hexagonal intermetallic LaNi4Be (P-6m2, hexagonal) / DFT (PBEsol) / volume: 13.3 Å³ per atom
zincblende MnSe / r2SCAN meta-GGA / largest atomic moment: 4.25 μB / magnetisation: 0.00 T / lead of parallel spins over the best other order: -137 meV per magnetic atom
hexagonal Dy3WO6(BO3) (P6_3, hexagonal) / r2SCAN meta-GGA / hydrostatic piezoelectric coefficient: 2.3 pC/N / least principal strain coefficient in a field along the polar axis: 0.5 pC/N / largest piezoelectric shear coefficient: 10.8 pC/N / largest coupling of a shear thickness vibration: 5.3 %
trigonal CaMg2SbAs (P3m1, trigonal), 3:3 superlattice / DFT (PBEsol) / mean lattice thermal conductivity at 300 K: 3.120 W/(m K) / lattice thermal conductivity across the c axis at 300 K: 3.404 W/(m K) / lattice thermal conductivity along the c axis at 300 K: 2.554 W/(m K) / mean lattice thermal conductivity at 300 K with a single isotope of each element: 3.146 W/(m K)
HfMoFe2Sb2 (R3m), Sc substituting for Hf, 1 in 4 / DFT (PBEsol) / calculated widest gap near the Fermi level: 0.369 eV / calculated gap between filled and empty levels: 0.000 eV
AlB2-type CrB2, NM calculation / r2SCAN meta-GGA / shear modulus: 172 GPa / Young's modulus: 434 GPa; vs expt.: CrB2 (P6/mmm): shear modulus = 175 GPa (single crystal, 300 K, rectangular parallelepiped resonance), Young's modulus = 540 GPa
MnV4O5 (C2/m), transition: Néel / r²SCAN linear response, Monte Carlo / Néel temperature by linear response: 603 K
tetragonal GeS2 (I-42d, tetragonal) / rSCAN / electron effective mass: 1.02 electron masses